Simulation summary

β-lead difluoride; r2SCAN+rVV10; isotropic shear modulus: 24.6 GPa; isotropic Young's modulus: 67.0 GPa; isotropic Poisson's ratio: 0.362; elastic constant C11: 116 GPa; elastic constant C12: 63.3 GPa; elastic constant C13: 63.3 GPa [measured: shear modulus = 22.97 GPa (fluorite, single crystal, 300 K, Hill average of single-crystal constants, ultrasonic pulse), Young's modulus = 60.6 GPa (β), Poisson's ratio = 0.334 (fluorite, 298 K, Hill average of single-crystal elastic constants, resonance), C11 = 88.8 GPa (cubic, single crystal, 300 K), C12 = 47.2 GPa (cubic, single crystal, 300 K)]
half-Heusler titanium nickel stannide; r2SCAN+D3; isotropic shear modulus: 79.3 GPa; isotropic Young's modulus: 201 GPa; isotropic Poisson's ratio: 0.265; elastic constant C11: 257 GPa; elastic constant C12: 85.2 GPa; elastic constant C13: 85.2 GPa [measured: shear modulus = 67.5 GPa (half-Heusler, isotropic polycrystal, printed as c44, RUS), Young's modulus = 171.6 GPa (half-Heusler, polycrystal, hot-pressed, RUS), Poisson's ratio = 0.271 (half-Heusler, polycrystal, hot-pressed)]
B2 TmCd; r2SCAN+rVV10; isotropic shear modulus: 34.0 GPa; isotropic Young's modulus: 87.6 GPa; isotropic Poisson's ratio: 0.290; elastic constant C11: 92.1 GPa; elastic constant C12: 58.4 GPa; elastic constant C13: 58.4 GPa
AuIn2 in Fm-3m; revTPSS; isotropic shear modulus: 21.6 GPa; isotropic Young's modulus: 58.8 GPa; isotropic Poisson's ratio: 0.363; elastic constant C11: 95.6 GPa; elastic constant C12: 59.8 GPa; elastic constant C13: 59.8 GPa
MnV2O4 in Fd-3m; optB88-vdW; isotropic shear modulus: 32.3 GPa; isotropic Young's modulus: 91.3 GPa; isotropic Poisson's ratio: 0.413; elastic constant C11: 204 GPa; elastic constant C12: 161 GPa; elastic constant C13: 161 GPa
C15 ZrFe2; r2SCAN; isotropic shear modulus: 84.6 GPa; isotropic Young's modulus: 210 GPa; isotropic Poisson's ratio: 0.239; elastic constant C11: 230 GPa; elastic constant C12: 86.3 GPa; elastic constant C13: 86.3 GPa [measured: shear modulus = 73.9 GPa (polycrystal, sound velocities), Young's modulus = 186 GPa (polycrystal, sound velocities), Poisson's ratio = 0.26 (polycrystal, derived from the sound-velocity E and G of Okada et al.)]
antifluorite disodium sulfide; revPBE+D3; isotropic shear modulus: 18.7 GPa; isotropic Young's modulus: 46.8 GPa; isotropic Poisson's ratio: 0.254; elastic constant C11: 56.2 GPa; elastic constant C12: 19.5 GPa; elastic constant C13: 19.5 GPa [measured: C11 = 81.4 GPa (antifluorite), C12 = 33.4 GPa (antifluorite)]
hexagonal chromium(I) hydride in P6_3/mmc; PBE+U; isotropic shear modulus: 47.3 GPa; isotropic Young's modulus: 117 GPa; isotropic Poisson's ratio: 0.235; elastic constant C11: 152 GPa; elastic constant C12: 48.5 GPa; elastic constant C13: 33.0 GPa
diopside (calcium magnesium disilicate); r2SCAN0; isotropic shear modulus: 77.1 GPa; isotropic Young's modulus: 191 GPa; isotropic Poisson's ratio: 0.237; elastic constant C11: 223 GPa; elastic constant C12: 78.1 GPa; elastic constant C13: 61.8 GPa [measured: shear modulus = 67.09 GPa (diopside, single crystal, 298 K, Hill average from single-crystal elastic constants, Brillouin scattering), Young's modulus = 170 GPa (diopside, sintered bioceramic), Poisson's ratio = 0.26 (diopside, polycrystal, quasi-isotropic average)]
lacunar spinel GaV4S8 in F-43m; r2SCAN; isotropic shear modulus: 50.4 GPa; isotropic Young's modulus: 125 GPa; isotropic Poisson's ratio: 0.244; elastic constant C11: 138 GPa; elastic constant C12: 53.9 GPa; elastic constant C13: 53.9 GPa
aluminium nitride; LAK; isotropic shear modulus: 140 GPa; isotropic Young's modulus: 342 GPa; isotropic Poisson's ratio: 0.226; elastic constant C11: 415 GPa; elastic constant C12: 131 GPa; elastic constant C13: 97.1 GPa [measured: shear modulus = 130 GPa, Young's modulus = 320 GPa (ceramic), Poisson's ratio = 0.25 (ceramic, hot-pressed), C11 = 411 GPa (wurtzite, single crystal, Brillouin scattering), C12 = 140 GPa (hexagonal, single crystal, extracted by fitting measured SAW data, surface acoustic wave velocities), C13 = 99 GPa]
ScAlO3 perovskite in Pnma; vdW-DF2; isotropic shear modulus: 110 GPa; isotropic Young's modulus: 277 GPa; isotropic Poisson's ratio: 0.262; elastic constant C11: 399 GPa; elastic constant C12: 138 GPa; elastic constant C13: 112 GPa [measured: shear modulus = 140 GPa (perovskite, isotropic aggregate value)]
CsCl-type TiCo; r2SCAN+D3; isotropic shear modulus: 92.1 GPa; isotropic Young's modulus: 234 GPa; isotropic Poisson's ratio: 0.268; elastic constant C11: 287 GPa; elastic constant C12: 109 GPa; elastic constant C13: 109 GPa [measured: shear modulus = 54 GPa, Young's modulus = 143 GPa, C11 = 203 GPa (rectangular parallelepiped resonance), C12 = 129 GPa (rectangular parallelepiped resonance)]
α-aluminium oxide; optB88-vdW; isotropic shear modulus: 152 GPa; isotropic Young's modulus: 377 GPa; isotropic Poisson's ratio: 0.237; elastic constant C11: 466 GPa; elastic constant C12: 152 GPa; elastic constant C13: 112 GPa [measured: shear modulus = 163 GPa (trigonal, polycrystal, 293 K), Young's modulus = 390 GPa (α, ceramic), Poisson's ratio = 0.25 (engineering ceramic), C11 = 494 GPa (sapphire, single crystal), C12 = 160 GPa (sapphire (corundum), 298 K), C13 = 116 GPa (trigonal (rhombohedral), single crystal)]
chromium aluminium carbide MAX phase in P6_3/mmc; PBEsol; isotropic shear modulus: 146 GPa; isotropic Young's modulus: 353 GPa; isotropic Poisson's ratio: 0.210; elastic constant C11: 395 GPa; elastic constant C12: 90.2 GPa; elastic constant C13: 118 GPa [measured: shear modulus = 121 GPa (ceramic), Young's modulus = 278 GPa (polycrystal, 298 K, hot-pressed at 1400 C for 1 h), Poisson's ratio = 0.2]
Bi12SiO20 in I23; r2SCAN+D3; isotropic shear modulus: 35.1 GPa; isotropic Young's modulus: 90.0 GPa; isotropic Poisson's ratio: 0.280; elastic constant C11: 139 GPa; elastic constant C12: 32.6 GPa; elastic constant C13: 32.6 GPa [measured: shear modulus = 33 GPa, Young's modulus = 84 GPa, Poisson's ratio = 0.28, C11 = 129.8 GPa (cubic, single crystal, 298 K), C12 = 29.4 GPa (sillenite)]
bismuth zinc oxyborate in Pba2; BEEF-vdW; isotropic shear modulus: 44.7 GPa; isotropic Young's modulus: 115 GPa; isotropic Poisson's ratio: 0.281; elastic constant C11: 152 GPa; elastic constant C12: 53.0 GPa; elastic constant C13: 57.3 GPa
B2 thallous chloride; BEEF-vdW; isotropic shear modulus: 7.27 GPa; isotropic Young's modulus: 19.0 GPa; isotropic Poisson's ratio: 0.309; elastic constant C11: 34.8 GPa; elastic constant C12: 7.5 GPa; elastic constant C13: 7.5 GPa [measured: shear modulus = 9.2 GPa, Young's modulus = 25 GPa, Poisson's ratio = 0.33 (CsCl type, 300 K, Hill average from single-crystal constants, ultrasonic pulse), C11 = 40.1 GPa (single crystal), C12 = 15.3 GPa (single crystal)]
Mn2Al3Si3O11(OH)3 in P21/m; rev-vdW-DF2; isotropic shear modulus: 77.4 GPa; isotropic Young's modulus: 195 GPa; isotropic Poisson's ratio: 0.262; elastic constant C11: 219 GPa; elastic constant C12: 89.2 GPa; elastic constant C13: 82.9 GPa
AuGa2 in Fm-3m; r2SCAN0; isotropic shear modulus: 26.8 GPa; isotropic Young's modulus: 73.8 GPa; isotropic Poisson's ratio: 0.376; elastic constant C11: 117 GPa; elastic constant C12: 90.6 GPa; elastic constant C13: 90.6 GPa
rhombohedral perovskite praseodymium orthoaluminate; r2SCAN+D4; isotropic shear modulus: 125 GPa; isotropic Young's modulus: 312 GPa; isotropic Poisson's ratio: 0.251; elastic constant C11: 375 GPa; elastic constant C12: 142 GPa; elastic constant C13: 102 GPa
chalcopyrite AgGaS2 in I-42d; OFR2; isotropic shear modulus: 18.8 GPa; isotropic Young's modulus: 51.8 GPa; isotropic Poisson's ratio: 0.381; elastic constant C11: 95.4 GPa; elastic constant C12: 67.6 GPa; elastic constant C13: 63.2 GPa [measured: shear modulus = 19 GPa, Young's modulus = 52 GPa, Poisson's ratio = 0.37, C11 = 87.9 GPa (chalcopyrite, Brillouin scattering), C12 = 58.4 GPa (chalcopyrite, Brillouin scattering), C13 = 59.6 GPa (average of published measurements)]
hcp elemental cadmium; r2SCAN+D4; isotropic shear modulus: 25.1 GPa; isotropic Young's modulus: 64.8 GPa; isotropic Poisson's ratio: 0.291; elastic constant C11: 134 GPa; elastic constant C12: 49.7 GPa; elastic constant C13: 35.3 GPa [measured: shear modulus = 25.1 GPa, Young's modulus = 49.9 GPa (A3), Poisson's ratio = 0.3 (293 K, isotropic solid), C11 = 114.5 GPa (hcp, single crystal, 300 K, adiabatic), C12 = 39.8 GPa (single crystal, 298 K), C13 = 40.6 GPa (single crystal, 298 K)]
fcc calcium metal in Fm-3m; OFR2; isotropic shear modulus: 9.73 GPa; isotropic Young's modulus: 25.0 GPa; isotropic Poisson's ratio: 0.282; elastic constant C11: 24.4 GPa; elastic constant C12: 16.5 GPa; elastic constant C13: 16.5 GPa [measured: shear modulus = 7.4 GPa (fcc), Young's modulus = 21 GPa (fcc), Poisson's ratio = 0.31 (polycrystal, 295 K), C11 = 27 GPa, C12 = 18 GPa]
C15 NbCr2 in Fd-3m; revTPSS; isotropic shear modulus: 67.1 GPa; isotropic Young's modulus: 185 GPa; isotropic Poisson's ratio: 0.376; elastic constant C11: 324 GPa; elastic constant C12: 211 GPa; elastic constant C13: 211 GPa [measured: shear modulus = 79.6 GPa (experiment quoted from Chu et al. 1995), Young's modulus = 214.8 GPa (experiment quoted from Thoma et al. 1997), Poisson's ratio = 0.32 (experiment quoted from Thoma et al. 1997)]